When the scandium tungsten oxide Sc$_6$WO$_{12}$ (#148) is calculated with G0W0+BSE, the binding energy E$_b$ of the lowest-energy direct exciton is 1.245 eV, the optical gap (lowest bright exciton) is 4.711 eV and the BSE refractive index at 589 nm is 2.157.

We ran HSE06+BSE on H$_3$SI (#160) and found that its binding energy E$_b$ of the lowest-energy direct exciton is 0.539 eV, its optical gap (lowest bright exciton) is 4.346 eV and its BSE refractive index at 589 nm is 2.353.

We ran HSE06+BSE on H$_6$O$_2$ICl (#160) (-3% equibiaxial strain in (0001)) and found that its binding energy E$_b$ of the lowest-energy direct exciton is 0.745 eV, its optical gap (lowest bright exciton) is 4.810 eV and its BSE refractive index at 589 nm is 1.800.

When CH$_4$N$_2$O (#62) is calculated with G0W0+BSE, the binding energy E$_b$ of the lowest-energy direct exciton is 2.671 eV, the optical gap (lowest bright exciton) is 6.645 eV and the BSE refractive index at 589 nm is 1.605.

When Pb$_5$GeO$_8$ (#2) is calculated with HSE06+BSE, the binding energy E$_b$ of the lowest-energy direct exciton is 0.419 eV and the BSE refractive index at 589 nm is 2.739.

When the zirconium sulfide ZrS$_2$ (#194) is calculated with HSE06+BSE, the binding energy E$_b$ of the lowest-energy direct exciton is 0.323 eV.

When the cesium silver tin chloride CsAgSnCl$_6$ (#149) (+2.25% shear, axes [11$\bar{2}$0] and [1$\bar{1}$00]) is calculated with G0W0+BSE, the binding energy E$_b$ of the lowest-energy direct exciton is 1.531 eV and the BSE refractive index at 589 nm is 1.663.

We ran HSE06+BSE on MgMoO4 (C2/c) and found that its binding energy E$_b$ of the lowest-energy direct exciton is 1.280 eV, its optical gap (lowest bright exciton) is 3.354 eV and its BSE refractive index at 589 nm is 2.190. In the lab, MgMoO4 (C2/m) shows a refractive index of 1.83 (powder, at 589 nm, middle principal value, grain immersion in white light).

We ran HSE06+BSE on the cesium potassium thallium chloride CsK$_2$TlCl$_4$ (#10) (+1.5% equibiaxial strain in (010)) and found that its binding energy E$_b$ of the lowest-energy direct exciton is 1.163 eV, its optical gap (lowest bright exciton) is 3.860 eV, its E$_{onset}$ (α = 10 μm⁻¹) is 3.735 eV, its optical reflectance for 589 nm light is 9.939 % and its RI at 589 nm is 1.921.

When the aluminum niobium oxide AlNbO$_4$ (#13) is calculated with HSE06+BSE, the binding energy E$_b$ of the lowest-energy direct exciton is 0.863 eV, the optical gap (lowest bright exciton) is 4.088 eV and the BSE refractive index at 589 nm is 2.238.

We ran HSE06+BSE on Ca2NCl (R-3m) and found that its binding energy E$_b$ of the lowest-energy direct exciton is 0.622 eV, its optical gap (lowest bright exciton) is 2.954 eV and its BSE refractive index at 589 nm is 2.286.

We ran HSE06+BSE on SiO$_2$ (#12) and found that its binding energy E$_b$ of the lowest-energy direct exciton is 0.625 eV and its BSE refractive index at 589 nm is 1.753. Experiment gives SiO2 (amorphous) a refractive index of 1.46 (glass). Experiment gives SiO2 (α-quartz, P3121) an exciton binding energy of 0.6 eV (single crystal, approximate, absorption edge minus first exciton peak).

When Sr2CN2F2 (P-3m1) (-1% uniaxial strain along [1-100]) is calculated with HSE06+BSE, the binding energy E$_b$ of the lowest-energy direct exciton is 1.321 eV and the BSE refractive index at 589 nm is 1.678.

When C$_2$N$_2$Te (#64) is calculated with HSE06+BSE, the binding energy E$_b$ of the lowest-energy direct exciton is 1.525 eV and the BSE refractive index at 589 nm is 1.984.

When Cs$_2$NaSbO$_4$ (#82) (at a pressure of 2 GPa) is calculated with HSE06+BSE, the binding energy E$_b$ of the lowest-energy direct exciton is 1.345 eV, the optical gap (lowest bright exciton) is 3.898 eV and the BSE refractive index at 589 nm is 1.858.

We ran HSE06+BSE on zircon-type ZrSiO$_4$ and found that its binding energy E$_b$ of the lowest-energy direct exciton is 0.900 eV, its optical gap (lowest bright exciton) is 5.841 eV and its BSE refractive index at 589 nm is 2.037. As measured, ZrSiO4 (I41/amd) has a refractive index of 1.92 (zircon, visible light).